Calculations on InGa5B2Sb8 (space group R3m) with PBEsol (remark: without LO-TO splitting) yield a top zone-centre optical mode of 545 1/cm. With SevenNet-0 (machine-learned potential), we obtain for Ba2MgSi (barium magnesium silicide) (space group No. 38) (remark: without LO-TO splitting) a top zone-centre optical mode of 229 1/cm. Calculations on Zn2Si2SbAs3 (space group No. 5) with r2SCAN (remark: without LO-TO splitting) yield a top zone-centre optical mode of 383 1/cm. Calculations on C17H22B10 (space group No. 2) with rVV10 (remark: without LO-TO splitting) yield a top zone-centre optical mode of 3138 1/cm. Calculations on MoO3 (molybdenum oxide) (space group No. 63) with r2SCAN (remark: without LO-TO splitting) yield a top zone-centre optical mode of 963 1/cm. Experimentally, MoO3 (alpha, orthorhombic layered, Pnma) has a highest zone-centre phonon of 992 cm⁻¹ (300 K, micro-Raman). With PET-OMat-S (machine-learned potential), we obtain for Tl2HgSiSe4 (space group No. 121) (remark: without LO-TO splitting) a top zone-centre optical mode of 381 1/cm. Calculations on TiGaSi (space group Cmcm) with PBEsol (remark: without LO-TO splitting) yield a top zone-centre optical mode of 400 1/cm. With PET-OMat-S (machine-learned potential), we obtain for TaWN2 (tantalum tungsten nitride) (space group No. 187) (-3.6% biaxial strain in the (0001) plane) (remark: without LO-TO splitting) a top zone-centre optical mode of 465 1/cm.